Within DFT (r2SCAN), CaZrGe2O7 (C2) is found to have a largest longitudinal piezoelectric stress constant of 2.00 C m⁻² and an unsigned hydrostatic piezo coefficient d_h of 2.1 pC/N.
Experiment gives YTiO3 (Pnma) a saturation moment per atom of 0.168 μB (orthorhombic GdFeO3-type perovskite, single crystal, 5 K, SQUID magnetometry). Within hybrid DFT (HSE06), perovskite YTiO3 (Pnma) is found to have a net magnetic moment μ of 0.20 μB/atom.
La12Co5Pt (C2/m) was studied in r²SCAN+rVV10, where its DOS(E_F) (with SOC) equals 0.93 per eV per atom and its E_coh with spin-orbit coupling equals 4.50 eV atom⁻¹.
A Te-on-I substitution in thulium oxyiodide (P4/nmm, no. 129) was studied in r²SCAN+rVV10 with HSE06 band edges (remark: 4f levels left out), where its double donor level (+2/+1) above E_v equals 0.24 eV, its double donor level (+2/+1) below E_c equals 4.04 eV, its donor level (+1/0) above E_v equals 0.94 eV, its donor level (+1/0) below E_c equals 3.33 eV, its acceptor level (0/-1) above E_v equals 1.35 eV and its acceptor level (0/-1) below E_c equals 2.92 eV.